Simulation summary

1. rhombohedral Sb3AsTe3 (R-3m): r²SCAN+rVV10 rigidity modulus 22 GPa, Young's modulus E 55 GPa
2. tetragonal SrBeSbH (P4/nmm): r²SCAN+rVV10 rigidity modulus 27 GPa, Young's modulus E 69 GPa
3. trigonal CaYGa2Al2 (P-3m1): r2SCAN meta-GGA rigidity modulus 44.9 GPa, Young's modulus E 108 GPa, Poisson's coefficient ν 0.20, D_calc 3.93 g/cc, bulk modulus 55.4 GPa, universal anisotropy 0.68
4. monoclinic K2LiPO4 (C2/m): r2SCAN meta-GGA rigidity modulus 26.4 GPa, Young's modulus E 67.2 GPa, Poisson's coefficient ν 0.28, D_calc 2.73 g/cc, bulk modulus 49.6 GPa, universal anisotropy 1.2
5. Ba4Ru3O10 (Cmce): r2SCAN meta-GGA rigidity modulus 48.6 GPa, Young's modulus E 127 GPa, Poisson's coefficient ν 0.31, D_calc 6.69 g/cc, bulk modulus 108 GPa, universal anisotropy 0.05; vs measured: bulk modulus 113.3 GPa (X-ray diffraction to 5.4 GPa)
6. rocksalt tin arsenide: r2SCAN meta-GGA rigidity modulus 43 GPa, Young's modulus E 107 GPa
7. cubic TiTaCr4 (F-43m): r2SCAN meta-GGA rigidity modulus 90.6 GPa, Young's modulus E 241 GPa, Poisson's coefficient ν 0.33, D_calc 9.00 g/cc, bulk modulus 236 GPa, universal anisotropy 0.07
8. rhombohedral BaCa6Mg (R-3m): r2SCAN meta-GGA rigidity modulus 6.3 GPa, Young's modulus E 16.6 GPa, Poisson's coefficient ν 0.33, D_calc 1.97 g/cc, bulk modulus 15.8 GPa, universal anisotropy 10
9. 2H-cuprous ferrite (P6_3/mmc): r²SCAN+U rigidity modulus 50 GPa, Young's modulus E 136 GPa
10. rhombohedral Ca2Mg2Cu3Zn12 (R-3m): r2SCAN meta-GGA rigidity modulus 46 GPa, Young's modulus E 117 GPa
11. CdZn3S4 (P-43m): r²SCAN+rVV10 rigidity modulus 28 GPa, Young's modulus E 75 GPa
12. orthorhombic Hg4InGa7O16 (Pmc2_1): r²SCAN+rVV10 rigidity modulus 55 GPa, Young's modulus E 142 GPa
13. hexagonal ZrMoP (P-62m): r2SCAN meta-GGA rigidity modulus 121 GPa, Young's modulus E 304 GPa
14. HgZn2Te3 (Cc): r²SCAN+rVV10 rigidity modulus 21 GPa, Young's modulus E 54 GPa
15. monoclinic Mg3Si4O10(O2) (Cc): r²SCAN+rVV10 rigidity modulus 31.3 GPa, Young's modulus E 82.0 GPa, Poisson's coefficient ν 0.31, D_calc 2.74 g/cc, bulk modulus 47.0 GPa, universal anisotropy 17
16. orthorhombic PdAu2Bi (Pmmn): r2SCAN meta-GGA rigidity modulus 21.0 GPa, Young's modulus E 59.1 GPa, Poisson's coefficient ν 0.41, D_calc 14.9 g/cc, bulk modulus 103 GPa, universal anisotropy 1.2
17. cubic FrAu (Fm-3m): r2SCAN meta-GGA rigidity modulus 4 GPa, Young's modulus E 11 GPa
18. tetragonal Cu4TiTe4 (I-42m): r2SCAN meta-GGA rigidity modulus 28.5 GPa, Young's modulus E 73.2 GPa, Poisson's coefficient ν 0.29, D_calc 6.31 g/cc, bulk modulus 56.8 GPa, universal anisotropy 0.33
19. tetragonal Hf3FeAl12 (P4/mmm): r2SCAN meta-GGA rigidity modulus 75.7 GPa, Young's modulus E 185 GPa, Poisson's coefficient ν 0.22, D_calc 5.91 g/cc, bulk modulus 112 GPa, universal anisotropy 0.11
20. CaTe3O8 (C2/c): r2SCAN meta-GGA rigidity modulus 45.9 GPa, Young's modulus E 112 GPa, Poisson's coefficient ν 0.22, D_calc 5.65 g/cc, bulk modulus 58.6 GPa, universal anisotropy 1.2; vs measured: density 5.699 g/cm³ (carlfriesite, calculated from cell, X-ray)
21. tetragonal NaBaNb2O6 (P4/mmm): r2SCAN meta-GGA rigidity modulus 108 GPa, Young's modulus E 272 GPa
22. rhombohedral CaPtAl4Ge2 (R-3m): r2SCAN meta-GGA rigidity modulus 40.3 GPa, Young's modulus E 103 GPa, Poisson's coefficient ν 0.28, D_calc 5.11 g/cc, bulk modulus 79.0 GPa, universal anisotropy 0.45
23. CaTi2Rh3 (P4/mmm): r2SCAN meta-GGA rigidity modulus 53.0 GPa, Young's modulus E 140 GPa, Poisson's coefficient ν 0.32, D_calc 7.43 g/cc, bulk modulus 131 GPa, universal anisotropy 0.28
24. tetragonal YIrGaAl4 (P4/mmm): r2SCAN meta-GGA rigidity modulus 72.3 GPa, Young's modulus E 177 GPa, Poisson's coefficient ν 0.22, D_calc 6.05 g/cc, bulk modulus 106 GPa, universal anisotropy 0.20
25. monoclinic Sc3MgO (Pm): r2SCAN meta-GGA rigidity modulus 33.8 GPa, Young's modulus E 86.0 GPa, Poisson's coefficient ν 0.27, D_calc 2.92 g/cc, bulk modulus 62.0 GPa, universal anisotropy 0.99
26. tetragonal Cu2InAlTe4 (I-4): r²SCAN+rVV10 rigidity modulus 24 GPa, Young's modulus E 63 GPa
27. cubic CaCu3Co4O12 (Im-3): r²SCAN+U rigidity modulus 119 GPa, Young's modulus E 301 GPa, Poisson's coefficient ν 0.27, D_calc 6.14 g/cc, bulk modulus 214 GPa, universal anisotropy 0.01
28. tetragonal Nb4GeB (P4/mcc): r2SCAN meta-GGA rigidity modulus 126 GPa, Young's modulus E 314 GPa, Poisson's coefficient ν 0.25, D_calc 8.20 g/cc, bulk modulus 206 GPa, universal anisotropy 0.12
29. orthorhombic Ag2Al6AsP3S4 (Pmc2_1): r2SCAN meta-GGA rigidity modulus 29 GPa, Young's modulus E 78 GPa
30. monoclinic RbEuP4O12 (P2_1/c): r2SCAN meta-GGA rigidity modulus 34.1 GPa, Young's modulus E 85.5 GPa, Poisson's coefficient ν 0.25, D_calc 3.71 g/cc, bulk modulus 55.7 GPa, universal anisotropy 0.67
31. Ca3AgZn2 (P4/mmm): r2SCAN meta-GGA rigidity modulus 20.0 GPa, Young's modulus E 50.9 GPa, Poisson's coefficient ν 0.28, D_calc 4.04 g/cc, bulk modulus 37.8 GPa, universal anisotropy 0.67
32. Mg2PtGa (P63/mmc): r2SCAN meta-GGA rigidity modulus 53.3 GPa, Young's modulus E 135 GPa, Poisson's coefficient ν 0.27, D_calc 7.35 g/cc, bulk modulus 93.7 GPa, universal anisotropy 0.16